| formula | symmetry | system | method | remark | result | experiment |
|---|---|---|---|---|---|---|
| Ag2LaCa | #123 | - | DFT-r2SCAN | - | reflectivity for light of wavelength 450 nm 43 %; reflectivity for light of wavelength 550 nm 50 %; reflectivity for light of wavelength 633 nm 57 %; reflectivity for light of wavelength 650 nm 59 % | - |
| BaCo(AsO4)2 | R-3 | - | r²SCAN+U | - | magnitude of e²qQ/h at the Co site 135 MHz; highest pure quadrupole resonance frequency of cobalt 28.8 MHz; principal component of the electric field gradient at the arsenic site -3.77 ×10²¹ V/m²; As quadrupolar asymmetry parameter ηQ 0.00; magnitude of e²qQ/h at the As site 28.3 MHz; highest pure quadrupole resonance frequency of arsenic 14.2 MHz | - |
| LuNbO4 | C2/m | - | SevenNet-l3i5 (machine-learned potential) | - | formation energy per atom -3.1 eV/atom | - |
| MnSeAt | Pmmn | - | r²SCAN+rVV10 | - | DOS at the Fermi level (SOC included) 0.58 per eV per atom | - |
| hafnium disulphide | #227 | - | DFT-r2SCAN | - | rigidity modulus 33.2 GPa; elastic modulus 80.9 GPa; ν 0.22; ρ 5.80 g/cm³; hydrostatic bulk modulus 47.9 GPa; universal elastic anisotropy (AU) 0.40 | HfS2 (P-3m1): bulk modulus 31.9 GPa; HfS2 (hexagonal, P-3m1): density 6.03 g/cm³ (theoretical density) |
| SnSi11 | #21 | neutral Si monovacancy (site 4 of 5), 24 atoms per supercell | DFT-HSE06 | - | calculated E_LUMO − E_HOMO 0.000 eV | - |
| AlMo2Ge3 | #1 | - | DFT-r2SCAN | - | Fermi-level density of states 0.31 per eV per atom | - |
| Nb6Sc5MnO24 | #2 | - | DFT-r2SCAN | - | net magnetic moment μ 0.0 μB per atom | - |
| Ga4CuBa4 | #137 | - | DFT-r2SCAN | - | gallium 4p occupation number per atom 2.7; centre of gravity of the occupied Ga 4p states with respect to the Fermi energy -2.00 eV | - |
| Rb2HgSnTe4 | I-42m | - | HSE06 with spin–orbit coupling | - | undoped electrical conductivity over relaxation time along the a axis at 600 K 0.00023 ×10¹⁸ per Ω m s; undoped electrical conductivity over relaxation time along the a axis at 900 K 0.011 ×10¹⁸ per Ω m s; σc/τ (undoped, 600 K) 0.00027 ×10¹⁸ per Ω m s; σc/τ (undoped, 900 K) 0.013 ×10¹⁸ per Ω m s | - |
| SnTiZr3 | #14 | - | DFT-r2SCAN | - | tin 5p occupation number per atom 3.1; centre of gravity of the occupied Sn 5p states with respect to the Fermi energy -2.69 eV | - |
| AgTeS2 | #31 | biaxially strained by +2% in the (010) plane | DFT-r2SCAN | - | strain energy per atom 2.549 meV atom⁻¹; avg. in-plane stress (+ = tension) 0.786 GPa | - |
| orthorhombic barium hydride | - | spin polarization neglected | r²SCAN+rVV10 | - | volume 18 Å3/atom | BaH2 (Pnma): volume 18.54 Å³/atom (diffraction) |
| Mo2SeS3 | #156 | - | r²SCAN with spin–orbit coupling | The undoped crystal's own electrons and holes change the coefficient by 10 μV/K or more up to 10¹⁹ per cm³ at 900 K, and the second set's often at heavier doping and lower temperature too. Those values hang on the gap, and on giving electrons and holes the same relaxation time. r2SCAN usually makes a gap too narrow. HSE06 gives these bands a gap of 1.16 eV | undoped conductivity σ divided by scattering time τ at 600 K 0.0029 ×10¹⁸ per Ω m s; undoped conductivity σ divided by scattering time τ at 900 K 0.065 ×10¹⁸ per Ω m s | - |
| K3Na4Si3BF22 | #44 | - | r²SCAN shifted to the HSE06 gap | - | long-wavelength index of refraction 1.35; high-frequency relative permittivity 1.81; n(589 nm) 1.35; optical birefringence (λ → ∞) 0.001; optical birefringence at 589 nm 0.001; Abbe number 140 | - |
| (011)-oriented AlCoBeO4 surface | #62 | spin polarization neglected | DFT-r2SCAN | may be polar | E_surf 2.2 J m-2 | - |
| SrBaC2O6 | #11 | - | HSE06+BSE | - | ground-state direct-exciton binding energy 2.381 eV; RI at 589 nm (incl. excitons) 1.730 | - |
| Ir4WV3 | #65 | - | DFT-r2SCAN | - | interband imaginary permittivity ε″ at 3 eV 29; interband imaginary permittivity ε″ at 5 eV 12 | - |
| PtMgSbO6 | #163 | - | DFT-r2SCAN | - | saturation magnetisation μ_0M_s 0.11 T; P(EF) -81 % | - |
| Ru2Si | #62 | - | DFT-r2SCAN | - | ⟨q_Bader⟩(Ru) -0.37 e; ⟨q_Bader⟩(Si) 0.75 e | - |
| Hf2Na5F13 | #12 | Na on the Hf site | r²SCAN with HSE06 band edges | - | zero-phonon line for electron capture in charge state -2 4.81 eV; structural relaxation energy after a defect of charge -2 captures an electron 0.90 eV; average vibrational quantum for electron capture by a centre of charge -2 44 meV; classical ΔEb for nonradiative electron capture at charge -2 4.27 eV; Eem (radiative e⁻ capture, initial charge -2) 3.92 eV; full width at half maximum of the emission band at 300 K for electron capture at charge -2 0.56 eV | - |
| LaCaAsTe | #160 | - | DD-RSH-CAM+SOC | - | calculated direct band gap 1.927 eV | - |
| Al3Pt2Ir | #123 | 193Ir Mössbauer parameters | DFT-r2SCAN | - | Ir IS vs. Ir metal -0.15 mm/s | - |
| TiCr2Se4 | #8 | - | DFT-HSE06 | - | calculated Eg 0.0 eV | - |